Simulation summary

Task: estimate the DFT-r2SCAN result for tetragonal Fe6CoRh [P4/mmm, #123].
Answer: formation energy -0.12 eV per atom

Q: What does DFT-PBEsol give for orthorhombic TaWMoCo5 [Amm2, #38]?
A: The formation energy is -0.05 eV per atom.

Task: estimate the PET-MAD-S 1.6 (machine-learned potential) result for rhombohedral In7PAs4Sb2 [R3m, #160].
Answer: formation energy -0.31 eV per atom

Q: What does DFT-r2SCAN give for orthorhombic ScNiC2 [Amm2, #38]?
A: The formation energy is -0.45 eV per atom.

Q: What does DFT-r2SCAN give for trigonal U2PN2 [P-3m1, #164]?
A: The formation energy is -1.60 eV per atom.

Q: What does DFT-HSE06 give for YSc2InAs [P4/mmm] (remark: doubtful: it includes the strain energy of another functional's geometry)?
A: The formation energy is -0.70 eV per atom.

Q: What does r2SCAN+rVV10 give for tetragonal La5GaSe4 [I4/m, #87]?
A: The formation energy is -1.98 eV per atom.

Task: estimate the DFT-PBEsol result for Cr47C48S [P-62m].
Answer: formation energy -0.06 eV per atom

Task: estimate the r2SCAN+rVV10 result for K6SrCl8 [Fm-3m].
Answer: formation energy -2.40 eV per atom

Q: What does optB88-vdW give for orthorhombic Ti3P4 [Pnma, #62] (remark: doubtful: it includes the strain energy of another functional's geometry)?
A: The formation energy is -0.90 eV per atom.

Task: estimate the DFT-r2SCAN result for hexagonal Y2NiGe3 [P6/mmm, #191].
Answer: formation energy -0.82 eV per atom

Task: estimate the DFT-r2SCAN result for cubic Cs2SiH6 [Fm-3m, #225].
Answer: formation energy -0.28 eV per atom

Q: What does r2SCAN+D3(BJ) give for BiGaO2S [P4mm]?
A: The formation energy is -1.40 eV per atom.

Q: What does DFT-r2SCAN give for RbAcRhO3 [C2/m]?
A: The formation energy is -2.12 eV per atom.

Q: What does DFT-r2SCAN give for monoclinic TbCl2F [C2/c, #15]?
A: The formation energy is -3.27 eV per atom.

Task: estimate the PBE0 result for monoclinic NiTeO4 [P21/c, #14].
Answer: formation energy -1.15 eV per atom

Task: estimate the DFT-r2SCAN result for monoclinic Zr2Rh2BiAs [Pm, #6].
Answer: formation energy -0.97 eV per atom

Task: estimate the DFT-PBEsol result for tetragonal ordered Sn0.5Ge0.5S2 [P-42c, #112].
Answer: formation energy -0.33 eV per atom

Q: What does r2SCAN+rVV10 give for monoclinic AuGa5Te8 [C2, #5]?
A: The formation energy is -0.34 eV per atom.

Task: estimate the r2SCAN+SOC result for monoclinic PdPt5 [C2/m, #12] (remark: doubtful: it includes the strain energy of another functional's geometry).
Answer: formation energy -0.02 eV per atom

Task: estimate the OFR2 result for trigonal TaGeAs [P3212, #153].
Answer: formation energy -0.15 eV per atom

Task: estimate the MS1 result for hexagonal NbAuMg [P63/mmc, #194].
Answer: formation energy -0.19 eV per atom

Task: estimate the r2SCAN+U+rVV10 result for orthorhombic VOBr [Pmmn, #59].
Answer: formation energy -1.87 eV per atom

Q: What does r2SCAN+rVV10 give for orthorhombic LaYO3 [Pnma]?
A: The formation energy is -3.83 eV per atom.

Q: What does PET-OMat-S (machine-learned potential) give for orthorhombic Ta2PdSi2 [Immm, #71]?
A: The formation energy is -0.54 eV per atom.

Task: estimate the HSE06+D3 result for tetragonal ordered Mg0.5Hg0.5SnP2 [I-4, #82].
Answer: formation energy -0.20 eV per atom

When Zn4Si2O7(OH)2·H2O (Imm2) is measured, the formation enthalpy is -3865 kJ/mol for Zn4Si2H4O10 (298.15 K, melt solution calorimetry).
Task: estimate the r2SCAN0 result for hemimorphite (Zn4Si2O7(OH)2·H2O).
Answer: formation energy -1.96 eV per atom

Q: What does DFT-PBEsol give for Zr3MoPt2Si3 [Amm2]?
A: The formation energy is -1.06 eV per atom.

Task: estimate the PET-OMat-S (machine-learned potential) result for AuFe2Zn [P4/mmm].
Answer: formation energy 0.03 eV per atom

Q: What does r2SCAN+rVV10 give for Au2(SeO3)2(SeO4) [Cmc21]?
A: The formation energy is -0.53 eV per atom.

Q: What does r2SCAN+rVV10 give for FrKSnS3 [C2/m]?
A: The formation energy is -1.11 eV per atom.

Task: estimate the MACE-MPA-0 (machine-learned potential) result for tetragonal Au3Ni5 [I-4m2, #119].
Answer: formation energy 0.12 eV per atom